Calculated properties

With DFT-r2SCAN, we obtain for vacancy-ordered double perovskite K2PdCl6 a bulk modulus of 18 GPa.
Calculations on γ-TaON with evGW0 from r2SCAN yield a least direct gap by evGW0 of 3.88 eV. In the lab, it shows a smallest direct gap of 2.59 eV (powder, optical).
With DFT-r2SCAN, we obtain for Ag2 Al1 Ga4 In1 La2 (Pmm2, #25) an elastic Debye temperature of 279.2 K.
Calculations on AgSeO3 (C2/m) with r2SCAN+rVV10 yield a barrier to sliding of 10.18 meV/Å².
Calculations on a hole trapped by its own lattice distortion in luzonite-type InGa3P4 (P-43m, #215) with DFT-r2SCAN (remark: no self-trapped carrier was found) yield a trapping energy of 0.00 eV.
Calculations on Rb2 Sb2 Si1 (Ibam, #72) (+1% biaxial strain parallel to (010), zero out-of-plane strain) with SOGGA yield an energy relative to the unstrained cell of 1.048 meV/atom and a mean in-plane stress, positive in tension of 0.457 GPa.
Calculations on B3 Pd1 W3 (Cmcm, #63) with DFT-r2SCAN yield a reflectance (450 nm) of 54 %, a reflectance (550 nm) of 56 %, a reflectance (633 nm) of 55 % and a reflectance (650 nm) of 55 %.
With DFT-r2SCAN, we obtain for In3 Sn2 (Immm, #71) an interband ε2 (3 eV) of 6.3 and an interband ε2 (5 eV) of 1.3.